formula, symmetry, case, method, remark, result, observed
CsLiBe2Cl6, P1, "gap: G0W0, wavelength: 157, thickness: 500", r2SCAN+rVV10, -, theoretical Kane energy of the transition across the least direct gap 0.03 eV, -
AlGaInSb3, No. 156, -, PBEsol, doubtful, elastic constant C44 22.57 GPa; Poisson's ratio (Hill average) 0.295; Vickers hardness (empirical estimate) 3.476 GPa; longitudinal speed of sound in a polycrystal 3.913 km/s; transverse speed of sound in a polycrystal 2.108 km/s; elastic Debye temperature 223.5 K, -
antifluorite sodium sulphide, -, at a pressure of 4 GPa, GLLB-SC, doubtful, hole mass (harmonic mean over directions) 1.332 m_e, -
OsTa, No. 65, -, r2SCAN, -, energy of formation -0.34 eV/atom, -
fluorite-type nickel disilicide, -, strained +3% in shear between [001] and [110], PBEsol, -, theoretical band gap 0.00 eV, -
BeN2Ti, No. 164, -, r2SCAN+rVV10, -, volume 9.7 Å³/atom, -
Cu3Mn4O12Sr, No. 204, -, r2SCAN, -, volume 9.4 Å³/atom, -
GeHf3O8, No. 121, -, "r2SCAN, harmonic", -, "lowest optical phonon at Γ (negative if imaginary) by r2SCAN 89 cm⁻¹; highest phonon at Γ without the LO shift by r2SCAN 771 cm⁻¹; lowest phonon among the waves that double the cell (negative if imaginary) by r2SCAN 27 cm⁻¹; most imaginary phonon (negative, or 0 if there is none) by r2SCAN 0 cm⁻¹; top of the phonon spectrum by r2SCAN 805 cm⁻¹; mean phonon frequency by r2SCAN 387 cm⁻¹", -
Ir2PtRh, No. 99, -, r2SCAN, -, density of states within about 0.2 eV of the Fermi level 1.015 states/eV per atom; mean Fermi velocity 5.082 10⁵ m/s; shear modulus (Hill average) 169.7 GPa; Young's modulus (Hill average) 432.7 GPa; elastic constant C11 592.1 GPa; elastic constant C12 158.1 GPa, -
TaOsTe4, Pmn21, -, r2SCAN+rVV10, -, density 9.34 g/cm³; energy above competing phases 5 meV/atom; cohesive energy 4.78 eV/atom; states at Fermi level 0.36 per eV per atom, -
H6RbY2, No. 139, -, PBE, -, net moment 0.00 μB/atom, -
CsF4Mn, No. 127, -, r2SCAN+U, -, density 4.29 g/cm³; energy above competing phases 6 meV/atom, -
PRbRh, No. 129, -, optB86b-vdW, -, net moment 0.00 μB/atom, -
VO2F, Pc, -, HSE06, -, theoretical least direct gap 3.18 eV, -
SSeW, No. 160, "isolated sheet, 4L", PBE+D3(BJ), -, cleavage energy 0.67 J/m2, -
KBiTeS, R3m, wavelength: 2090, "crystal optics for second-harmonic generation (r2SCAN's bands, shifted to HSE06's gap)", -, birefringence at 2090 nm 0.977; shortest phase-matched harmonic 634 nm, -
Ce3Fe2O9, No. 123, -, r2SCAN, -, net moment 0.00 μB/atom, -
C (carbon), No. 227, at a pressure of 6 GPa, PET-OMAD-S (machine-learned potential), -, shear modulus (Hill average) 481.3 GPa; Young's modulus (Hill average) 1063 GPa; elastic constant C11 991.8 GPa; elastic constant C12 176.4 GPa; elastic constant C44 537.7 GPa; Poisson's ratio (Hill average) 0.105, "C (Fd-3m) at ambient pressure: C12 = 124 GPa (single crystal, 300 K); C (cubic, Fd-3m) at ambient pressure: C11 = 1076.4 GPa (298 K); C (diamond, Fd-3m) at ambient pressure: shear modulus = 535 GPa (isotropic average), Young's modulus = 1000 GPa (type IIa), C44 = 576 GPa (300 K), Poisson's ratio = 0.068 (treated as isotropic solid)"
LiMoNbO6, No. 81, -, r2SCAN, -, density 4.78 g/cm³; energy above competing phases 5 meV/atom; cohesive energy 5.90 eV/atom, -
Ni2P2Th, No. 129, -, r2SCAN, -, energy of formation -1.07 eV/atom, -
GeI2Y2, No. 166, -, HSE06, -, theoretical least direct gap 1.04 eV, -
Ag2InMg, No. 225, -, r2SCAN, -, density 7.87 g/cm³; energy above competing phases -11 meV/atom; cohesive energy 2.62 eV/atom; states at Fermi level 0.20 per eV per atom, -
half-Heusler NiSbV, -, -, r2SCAN, -, largest atomic moment 1.91 μB; magnetisation 0.46 T; size of the spin polarisation at Fermi level 100 %; lead of parallel spins over the best other order 41 meV per magnetic atom, -
InN2Sc, No. 166, -, PBEsol, -, lowest optical phonon at the zone centre (negative if imaginary) 133.2 cm⁻¹; mean electronic relative permittivity 9.093; mean linear thermal expansion coefficient at 300 K 9.219 10⁻⁶/K; thermal expansion coefficient across the c axis at 300 K 8.977 10⁻⁶/K; thermal expansion coefficient along the c axis at 300 K 9.702 10⁻⁶/K; mean Grüneisen parameter at 300 K 1.925, -